Calculated properties

According to r²SCAN, AuSnP2 (C2/m) has an imaginary part of the interband dielectric function at 0.5 eV of 11, an imaginary part of the interband dielectric function at 0.75 eV of 13, an imaginary part of the interband dielectric function at 1 eV of 14, an imaginary part of the interband dielectric function at 1.25 eV of 18, an imaginary part of the interband dielectric function at 1.5 eV of 18 and an imaginary part of the interband dielectric function at 2 eV of 16.
According to r²SCAN, orthorhombic Ge1 La4 N2 (No. 63) has a lanthanum 5d density of states at the Fermi energy per eV per lanthanum atom of 0.71, a lanthanum 4f density of states at the Fermi energy per eV per lanthanum atom of 0.075, a germanium 4s density of states at the Fermi energy per eV per germanium atom of 0.009, a germanium 4p density of states at the Fermi energy per eV per germanium atom of 0.15 and a nitrogen 2p density of states at the Fermi energy per eV per nitrogen atom of 0.072.
At the r²SCAN level, tetragonal Pt1 Rh1 Ti2 (No. 123) shows a V/N of 15.1 Å³/atom.
At the r²SCAN level, orthorhombic Al2 Au1 Pd8 (No. 71) shows a plasma frequency of 4.22 eV, a v_F,rms of 5.39 ×10⁵ m/s, a ρ_0λ product of 16.2 ×10⁻¹⁶ Ω m², a lowest free-carrier plasma energy of 4.10 eV, a plasma frequency along the direction where it is highest of 4.33 eV and a ρ_0λ along the best axis of 15.3 ×10⁻¹⁶ Ω m².
At the r²SCAN+rVV10 with HSE06 band edges level, Hg vacancy in CsLiHgS2 (Cmme) (in the growth that favours it most) shows a defect formation energy at the valence band maximum (q = +1) of 0.09 eV, a defect formation energy at the valence band maximum (q = 0) of 0.69 eV and a defect formation energy at the valence band maximum (q = -2) of 3.90 eV.
At the r²SCAN shifted to the HSE06 gap level, rhombohedral Hf1 Li3 Se8 Y3 (No. 166) shows an ordinary index n_o at 589 nm (E ⊥ c) of 2.82 and a n_c(589 nm) of 2.58.
According to Boltzmann equation in the hybrid HSE06, orthorhombic As1 Sc1 Te1 (No. 62) has a coherence fraction κ_C/κ_L at room temperature (HSE06, BTE) of 3.23 %, a κ_ph anisotropy ratio (max/min, 300 K, HSE06-BTE) of 1.59, a lattice thermal conductivity along the least conductive direction at room temperature (BTE, HSE06) of 4.07 W m-1 K-1, a mode-averaged phonon linewidth normalized by frequency at room temperature with the HSE06 hybrid functional of 1.0 % and an average lattice thermal conductivity at room temperature (HSE06) of 5.12 W m-1 K-1.
According to LDA, monoclinic Al4 B1 Ga1 N6 (No. 8) (remark: doubtful: it includes the strain energy of another functional's geometry) has an excess enthalpy over a mechanical mixture of Imm2 GaAl₂N₃ and Imm2 BAl₂N₃ of 22.52 meV/atom.
According to r²SCAN, orthorhombic Al1 Mg1 Si1 (No. 62) has an absorption cross section per unit volume of a small sphere in water from 400 to 700 nm of 8.2 μm²/μm³ and an absorption cross section per unit volume of a small sphere in water from 700 to 1350 nm of 4.1 μm²/μm³.
At the PET-MAD-S 1.6 (machine-learned potential) level, tetragonal Ga1 N4 P1 Zn2 (No. 82) (+3% biaxial strain in the (001) plane, other dimensions held) shows a minimum optical phonon frequency ω_min at the Γ point (imaginary modes negative) of 168.1 cm^-1.
At the rMS-RPBEl level, tetragonal Pd1 Pt3 Y4 (No. 123) shows a V/N of 21.3 Å³/atom.
According to r²SCAN+rVV10 with HSE06 band edges, P-3m1 Tm2O2S(0001) on F-43m GaP(111)B (remark: 4f levels left out) has a valence band offset E_v(film) − E_v(substrate) of -0.80 eV and a conduction band offset E_c(film) − E_c(substrate) of 1.12 eV.
According to r²SCAN+rVV10, CoPd3Te8 (C2/m) has a N(E_F) with SOC of 0.36 per eV per atom.
According to r²SCAN, tetragonal Ca1 Ru1 Sn4 (No. 140) has a calcium 3d density of states at the Fermi energy per eV per calcium atom of 0.19, a ruthenium 4d density of states at the Fermi energy per eV per ruthenium atom of 0.67, a tin 5s density of states at the Fermi energy per eV per tin atom of 0.043 and a tin 5p density of states at the Fermi energy per eV per tin atom of 0.18.
At the G₀W₀@r²SCAN (with r²SCAN's spin-orbit coupling added) level, cubic gallium(III) phosphide shows a computed lowest direct energy gap at the G0W0 level including spin–orbit interaction of 2.86 eV and a computed difference between the direct and fundamental band gaps (G0W0+SOC) of 0.47 eV.
At the r²SCAN+U+rVV10 level, the (010) surface of CuO2 (Pnnm) shows a surface energy σ of 0.54 J m-2.
At the an estimate of Ce³⁺'s light (r²SCAN+U ΔSCF and a learned potential's force constants, scaled to measurement) level, La3Ga5ZrO14 (P321) shows an estimated photon energy of 5d → 4f emission from trivalent cerium of 3.26 eV.
According to r²SCAN with HSE06 band edges, a Sn-on-vanadium antisite in monoclinic O8 Sn1 Sr1 V2 (No. 15) (in the growth that favours it most) has a defect formation energy at the valence band maximum (q = +2) of 1.59 eV, a defect formation energy at the valence band maximum (q = 0) of 3.71 eV and a defect formation energy at the valence band maximum (q = -1) of 5.48 eV.
At the G₀W₀@HSE06 with spin-orbit coupling level, cubic As1 Tl1 (No. 216) shows an E_inv (G0W0, negative for inverted bands) of -1.74 eV, an energy margin of the topological classification (G0W0) of 0.56 eV and a lasting inversion energy E_inv at the G_0W_0 level of -0.56 eV.
According to r²SCAN, YbHg2 (P6/mmm) has a formation energy of -0.52 eV per atom.
At the r²SCAN+rVV10 level, rhombohedral Ag2 Br6 Tl1 Y1 (No. 146) shows a convex hull distance ΔE_hull of 46 meV/atom, a cohesive energy (E_coh) of 3.38 eV per atom, a mass density of 5.36 g/cm3 and a formation energy per atom including spin-orbit coupling of -1.167 eV per atom.
At the r²SCAN level, orthorhombic Ag5 Al1 Mg6 (No. 71) shows an imaginary part of the interband dielectric function at 0.5 eV of 68, an imaginary part of the interband dielectric function at 0.75 eV of 40, an imaginary part of the interband dielectric function at 1 eV of 22, an imaginary part of the interband dielectric function at 1.25 eV of 23, an imaginary part of the interband dielectric function at 1.5 eV of 32 and an imaginary part of the interband dielectric function at 2 eV of 21.
At the r²SCAN level, orthorhombic Y₂S₃ (yttrium sesquisulfide) (No. 62) shows a ∂E_g/∂p of -39.0 meV/GPa, a computed volumetric deformation potential of the energy gap of 3.21 eV, a computed a_V (lowest direct gap) of 3.21 eV and an inverse volume compressibility of 82.1 GPa.
At the HSE level, rhombohedral C3 Ta1 V5 (No. 146) (remark: doubtful: it includes the strain energy of another functional's geometry) shows a formation energy of -0.63 eV per atom.